β-Na2CuP2O7 was studied in r2SCAN+U, where its total magnetic moment per atom equals 0.00 μB/atom.
tetragonal Mn2PdFe9 in P4/mmm was studied in DFT (PBEsol), where its total magnetic moment per atom equals 1.84 μB/atom.
tetragonal Mg2Ir2Zn in P4/mbm was studied in r2SCAN meta-GGA, where its total magnetic moment per atom equals 0.11 μB/atom.
Ba3CoNb2O9 in P-3m1 was studied in r2SCAN meta-GGA (remark: the magnetic order is undecided), where its total magnetic moment per atom equals 0.00 μB/atom. In experiments on it, the saturation moment per atom is 0.1 μB (powder, in a saturating field, 0.5 K, SQUID magnetometry).
Within r2SCAN+rVV10, orthorhombic Ba2OI2 in Ibam is found to have a total magnetic moment per atom of 0.00 μB/atom.
orthorhombic TlVTeO6 in Ima2 was studied in r2SCAN+U, where its total magnetic moment per atom equals 0.00 μB/atom.
orthorhombic rubidium tetrachlorocuprate in Cmce was studied in r2SCAN+rVV10, where its total magnetic moment per atom equals 0.14 μB/atom.
tetragonal Mg3MnScN4 in I-4m2 was studied in r2SCAN meta-GGA, where its total magnetic moment per atom equals 0.00 μB/atom.
Within HSEsol, monoclinic Cd31SnSe24S8 in Cm is found to have a total magnetic moment per atom of 0.00 μB/atom.
Within r2SCAN+U, Bi2CuMnO6 in C2 is found to have a total magnetic moment per atom of 0.40 μB/atom.
triclinic Co8AlO4(PO4)3F4 in P1 was studied in r2SCAN+U, where its total magnetic moment per atom equals 0.00 μB/atom.
orthorhombic MgZnBeO3 in Pbca was studied in r2SCAN meta-GGA, where its total magnetic moment per atom equals 0.00 μB/atom.
Within r2SCAN meta-GGA, orthorhombic Ti6Co5Cu in Immm is found to have a total magnetic moment per atom of 0.29 μB/atom.
Within HSE06 hybrid DFT, ThTi2O6 in C2/c is found to have a total magnetic moment per atom of 0.00 μB/atom.
Within HSE06+D3, orthorhombic PtSbP in Pbca is found to have a total magnetic moment per atom of 0.00 μB/atom.
monoclinic Tl2Sn2TaO5 in P21/c was studied in r2SCAN meta-GGA, where its total magnetic moment per atom equals 0.00 μB/atom.
Within DFT (PBEsol), cubic NiRh4In3 in Im-3m (remark: the magnetic order is undecided) is found to have a total magnetic moment per atom of 0.00 μB/atom.
Hf3Ga2Sb in Cmcm was studied in r2SCAN meta-GGA, where its total magnetic moment per atom equals 0.00 μB/atom.
green phase Y211 was studied in r2SCAN meta-GGA, where its total magnetic moment per atom equals 0.00 μB/atom.
Within r2SCAN meta-GGA, orthorhombic manganese tetraboride in Pnnm is found to have a total magnetic moment per atom of 0.14 μB/atom.
Within r2SCAN+rVV10, trigonal Cd2CoBr6 in P-31m is found to have a total magnetic moment per atom of 0.00 μB/atom.
cubic Laves phase ScCo2 was studied in revTPSS, where its total magnetic moment per atom equals 0.59 μB/atom.
triclinic NiAsO2 in P1 (FM) was studied in r2SCAN meta-GGA, where its total magnetic moment per atom equals 0.25 μB/atom.
orthorhombic PtPdNi5 in Imm2 was studied in OFR2, where its total magnetic moment per atom equals 0.59 μB/atom.